Calculated properties

tetragonal Mg₂Pd₉As [P4/mmm]; r²SCAN; density of electronic states at ε_F: 0.78 per eV per atom
rutile-type FeF₂; r2SCAN+rVV10; spin moment at the Fe site: 3.38 μ_B [measured: ordered moment = 3.93 μB (rutile, single crystal, for Fe, high-energy nonresonant magnetic x-ray diffraction)]
tetragonal YRhGa₄Al [P4/mmm]; r²SCAN; ε_2^inter(0.5 eV): 38; ε_2^inter(0.75 eV): 33; ε_2^inter(1 eV): 28; ε_2^inter(1.25 eV): 24; ε_2^inter(1.5 eV): 25; ε_2^inter(2 eV): 22
cubic PdS₂; r²SCAN; reflection dip wavelength λ_dip: 660 nm; reflectivity at the bottom of the spectral dip: 12 %
triclinic C₇H₈N₂OS₂ [P1̄]; r2SCAN+rVV10 shifted to the HSE06 gap; calculated excess of the optical onset over the energy gap: 0.32 eV; photon energy hν at the 10 per micron onset of direct absorption: 2.94 eV; optical absorption coefficient for vertical transitions at a wavelength of 589 nm: 0.00 per μm; photovoltaic efficiency limit of a 0.5 μm film from direct optical transitions: 5.0 %
monoclinic CrH₂P₃O₁₀ [P2₁/c]; HSE06; magnitude of the largest Cr magnetic moment within atomic spheres: 2.44 μ_B
monoclinic Co₃O₅F [P2/m]; HSE06; calculated electronic band gap: 0.40 eV
V(110)/Mg₂SiO₄(100) interface; r2SCAN+rVV10; equilibrium interfacial distance d_0: 2.11 angstrom
tetragonal Cu₂HgSiS₄ [I4̄2m]; PET-OMAD-S (machine-learned potential); bulk elastic modulus: 81 GPa
trigonal CsSrInBr₆ [P312]; r2SCAN+rVV10; density-of-states mass of conduction electrons: 0.76 m₀; electron effective density of states (Nc) at room temperature: 1.7e+19 per cm³; energy separation between the two lowest conduction bands: 2.67 eV; valence-band hole effective mass: 19 m₀; valence-band density-of-states effective mass: 16 m₀; N_V (300 K): 1.6e+21 per cm³
orthorhombic Mg₂InSbN₄ [Pmn2₁], Si(Sb) defect; r2SCAN with HSE06 band edges; N_unpaired (q = +2): 1; N_unpaired (q = +1): 0.00; N_unpaired (q = 0): 1; N_unpaired (q = -1): 0.00
cubic PuRh₃ [Pm3̄m], +1% biaxial strain in the (110) plane; PET-OMat-S (machine-learned potential); strain energy per atom: 2.743 meV atom⁻¹; average in-plane stress (σ_xx + σ_yy)/2 (tensile > 0): 2.696 GPa
orthorhombic La₈MgGa₂ [Immm]; r²SCAN; real part of the dielectric function at 633 nm: -12; imaginary part of the relative permittivity at 633 nm: 25
monoclinic Fe₅Sn [C2/m], (010)-oriented surface, 8.2 Å film; PBEsol; work function Φ: 4.67 eV
Z-phase TaCrN, +0.5% biaxial strain in the (100) plane; MACE-MPA-0 (machine-learned potential); wavenumber of the lowest-lying optical phonon at the Brillouin zone centre (negative if imaginary): 74.16 1/cm
tetragonal LaAl₄ [I4/mmm]; r²SCAN; average volume per atom: 21.2 Å3/atom
a-B₇₈H₁₂Si₁₀ (2.146 g/cc); r2SCAN+rVV10 (remark: a learned potential made the glass); modulus of elasticity in tension: 211.722 GPa; ⟨CN⟩: 5.722; mean bond distance: 1.829 angstrom; formation energy relative to the pure elements: 0.191 eV per atom; pressure (−Tr(σ)/3): -0.579 GPa
calcium-ferrite-type CaCo₂O₄, V(O) defect, site 4c at 0.08 0.25 0.57; r2SCAN with HSE06 band edges; N_unpaired (q = +1): 1; N_unpaired (q = 0): 0.00; N_unpaired (q = -1): 1
Li10SnP2S12 [P42mc]; PBEsol; calculated minimum vertical band gap: 2.065 eV
KGaO2 [Pbca]; r²SCAN; net spin moment: 0.00 μB per atom
Fm-3m Cs2PbCl6(111) on R-3m Sb2Te3(0001); r2SCAN+rVV10; work per unit area to separate the interface into two free surfaces: 0.221 J m⁻²; shortest interatomic distance across the interface: 3.75 angstrom; interface dipole potential: 0.638 eV
SrMg3Cu2 [P6/mmm]; r²SCAN; volume-normalised absorption cross-section of a small spherical particle in water over 400–700 nm: 27 μm²/μm³; volume-normalised absorption cross-section of a small spherical particle in water over 700–1350 nm: 2.7 μm²/μm³
triclinic Ba₃Al₄O₉ [P1̄], at 600 K; r²SCAN; median free path of the heat carriers: 19 nm; median group speed of heat-conducting phonon modes: 2.4 km s⁻¹; median phonon lifetime (heat-carrying modes): 6.6 ps
tetragonal TiHg [P4/nmm]; PBEsol; net spin moment: 0.13 μB per atom
trigonal RbPt(PO₄)₂ [P3̄]; r²SCAN; average volume per atom: 14.3 Å3/atom
C17H19ClO [P-1]; r2SCAN+rVV10; formation energy: -0.12 eV per atom
skippenite (Bi2TeSe2) [R-3m]; r2SCAN+rVV10; ratio of bulk to shear moduli (K/G): 1.67; speed of longitudinal sound waves: 2.80 km s⁻¹; speed of sound (transverse waves): 1.61 km s⁻¹; average acoustic velocity: 1.79 km s⁻¹; Debye temperature θ_D: 170 K; minimum phonon thermal conductivity: 0.34 W/(m·K)
1T-SnSe₂, Ga(Sn) defect; r2SCAN+rVV10 with HSE06 band edges; N_unpaired (q = +1): 0.00; N_unpaired (q = 0): 1; N_unpaired (q = -1): 0.00
cubic Sr₄Fe₃InO₁₂ [Im3̄m]; r²SCAN; spin wave (SW) bandwidth W_SW: 224 meV
rhombohedral RbTlGa₂Br₈ [R3̄]; r2SCAN+rVV10; main component V_zz of the EFG tensor at Ga: -0.91 ×10²¹ V/m²; EFG asymmetry (Ga): 0.00; magnitude of the Ga quadrupole coupling constant: 3.76 MHz; Ga NQR frequency ν_NQR (highest line): 1.88 MHz
monoclinic CaMgAu₂Sb₂ [Pm]; r²SCAN; ρλ along the worst axis: 238 ×10⁻¹⁶ Ω m²
trigonal Na₂Sr₇O₈ [P3̄m1], (0001)-oriented surface; band alignment in G0W0 (on r2SCAN's bands); surface G₀W₀ ionization energy (IE) of the lowest-energy facet: 3.98 eV; depth of the G0W0 quasiparticle conduction band edge below the vacuum level: -1.22 eV